Computed values

compound, space group, system, functional, remark, result, measured
U2PN2, P-3m1, -, DFT-PBEsol, "doubtful: the cells may be in different spin or electronic states, so their differences needn't come from the stated change", G_VRH 95.70 GPa; aggregate Young's modulus Y (VRH) 238.9 GPa; c11 278.2 GPa; c12 116.7 GPa; c13 87.24 GPa; c33 284.3 GPa, -
Ag2Ta4O11, R-3c, -, DFT-r2SCAN, -, isochoric specific heat capacity (298 K) 0.295 J/(g K), -
Zr8Co2IrCu, C222, -, DFT-r2SCAN, -, principal EFG component V_zz at the Cu site 0.20 ×10²¹ V/m²; magnitude of the Cu quadrupole coupling constant 1.05 MHz; maximum copper nuclear quadrupole resonance (NQR) frequency 0.535 MHz, -
CuAlI2Cl2, C2, -, r2SCAN+rVV10 shifted to the HSE06 gap, -, static refractive index n(0) 1.89; high-frequency dielectric constant 3.58; RI at 589 nm 1.94; long-wavelength birefringence 0.039; birefringence Δn at 589 nm 0.043; Abbe no. 28, -
YPtSn4, Cmcm, -, DFT-r2SCAN, -, "ε″ (interband, 3 eV) 16; ε″ (interband, 5 eV) 6.7", -
calcite-type GaBO3, -, -, "derived from AMSET without the carriers' screening of phonons (r2SCAN's bands fitted to HSE06's, with spin-orbit coupling), and from the phonons' Boltzmann equation (r2SCAN)", -, peak n-type ZT at 900 K with the lattice thermal conductivity scaled from 300 K 0.0421, -
solid hydrogen peroxide (HO), P41212, -, rVV10, -, cell volume per atom 7.6 Å³ per atom, volume = 8.24 Å³/atom (diffraction)
Pa3Rh3Sb4, I-43d, "Ge on Sb's site, in the growth that favours it most", r2SCAN with HSE06 band edges, -, defect formation energy E^f for a mid-gap Fermi level 0.20 eV, -